DFT results

formula, space group, theory, m_spin(Fe) [μB], measured
hexagonal FeGe, P6/mmm, r2SCAN meta-GGA, 2.34, "ordered moment = 1.7 μB (hexagonal, for Fe, neutron diffraction)"
monoclinic FeTe₂O₅Br, P2₁/c, r²SCAN0, 4.05, "ordered moment = 4.02 μB (single crystal, for Fe, amplitude of incommensurate modulated moment, combined 1.8 K and 5 K data, neutron diffraction)"
spinel Fe₂GeO₄, -, r²SCAN+D4, 3.48, "ordered moment = 4.05 μB (for Fe, 1.8 K, neutron powder diffraction)"
cubanite (CuFe₂S₃), Pnma, LAK, 3.46, "ordered moment = 3.2 μB (for Fe, roughly)"